composition	unit cell volume (lab-measured)
AgC2ON6H7 (P21/c, Z = 4, 296 K, diffraction)	644.1 Å³, or 9.47 Å³ per atom
CaBiCO4F (Pcca, 32 atoms per cell, diffraction)	390.7 Å³, or 12.21 Å³ per atom
LaTaN2O (alloy, Imma, 20 atoms per cell, neutron powder diffraction)	264 Å³, or 13.20 Å³ per atom
SiH8C6N4F6 (Cmmm, 50 atoms per cell, 293 K, diffraction)	473.4 Å³, or 9.47 Å³ per atom
BH10C4N3 (P21/c, Z = 4, 203 K, diffraction)	669.8 Å³, or 9.30 Å³ per atom
TbTc2 (MgZn2 type (C14), P63/mmc, 12 atoms per cell)	221.3 Å³, or 18.44 Å³ per atom
Zr (hcp, P63/mmc, 2 atoms per cell)	46.42 Å³, or 23.21 Å³ per atom
Ce2O2S (trigonal oxysulphide, P-3m1, 5 atoms per cell, 0.072 K, neutron powder diffraction)	95.5 Å³, or 19.10 Å³ per atom
RbC6O6N2H5 (P21/c, Z = 4, 293 K, diffraction)	902.8 Å³, or 11.29 Å³ per atom
FeH4Cl2O2 (C2/m, Z = 2, diffraction)	217 Å³, or 12.06 Å³ per atom
Li2BeF4 (R-3, hexagonal axes, 126 atoms per cell, diffraction)	1363 Å³, or 10.82 Å³ per atom
C9H10N2S2 (P-1, 46 atoms per cell, 295 K, diffraction)	521.7 Å³, or 11.34 Å³ per atom
CaSiO3 (C2/c, 120 atoms per cell, diffraction)	1594 Å³, or 13.28 Å³ per atom
Co2B2O5 (P-1, 18 atoms per cell, diffraction)	175.1 Å³, or 9.73 Å³ per atom
NdN (Fm-3m, Z = 4, diffraction)	135.2 Å³, or 16.90 Å³ per atom
CsMgPO4 (P21/c, 28 atoms per cell, 200 K, diffraction)	472.2 Å³, or 16.86 Å³ per atom
GaFe3 (Pm-3m, 4 atoms per cell, diffraction)	50.69 Å³, or 12.67 Å³ per atom
C12H23NO6 (P1, Z = 1, 170 K, diffraction)	371.6 Å³, or 8.85 Å³ per atom
SmCo3B2 (P6/mmm, 6 atoms per cell, diffraction)	67.71 Å³, or 11.29 Å³ per atom
PuFe2 (C15, Fd-3m, Z = 8, Fe-rich phase limit, 1150 C, X-ray powder diffraction)	369.7 Å³, or 15.40 Å³ per atom
RbCON4H (P-1, 16 atoms per cell, 298 K, diffraction)	227.3 Å³, or 14.21 Å³ per atom
GeSb2Te4 (stable, layered, R-3m, hexagonal axes, Z = 3)	640.3 Å³, or 30.49 Å³ per atom
AuSn (NiAs-type hexagonal, P63/mmc, Z = 2, literature experimental structure)	89.35 Å³, or 22.34 Å³ per atom
H4SNO4 (P21/c, 40 atoms per cell, 153 K, diffraction)	376.6 Å³, or 9.41 Å³ per atom
FeH7C3NO6 (P63, Z = 6, 110 K, diffraction)	1153 Å³, or 10.68 Å³ per atom
FeN (zincblende, F-43m, 8 atoms per cell)	79.9 Å³, or 9.99 Å³ per atom
Yb3F4S2 (I4/mmm, Z = 2, X-ray diffraction)	278.7 Å³, or 15.48 Å³ per atom
NaSr4B3N6 (Im-3m, Z = 2, diffraction)	433.5 Å³, or 15.48 Å³ per atom
Cu10Sn3 (P63/m, 26 atoms per cell)	365.9 Å³, or 14.07 Å³ per atom
Y4Zr3O12 (alloy, R-3, hexagonal axes, 57 atoms per cell, diffraction)	748.6 Å³, or 13.13 Å³ per atom
Sm2Ru3Ge5 (P4/mnc, 40 atoms per cell, single crystal, 298 K, single-crystal XRD)	696.7 Å³, or 17.42 Å³ per atom
CeWBrO4 (Pc, 28 atoms per cell, 296 K, diffraction)	464.5 Å³, or 16.59 Å³ per atom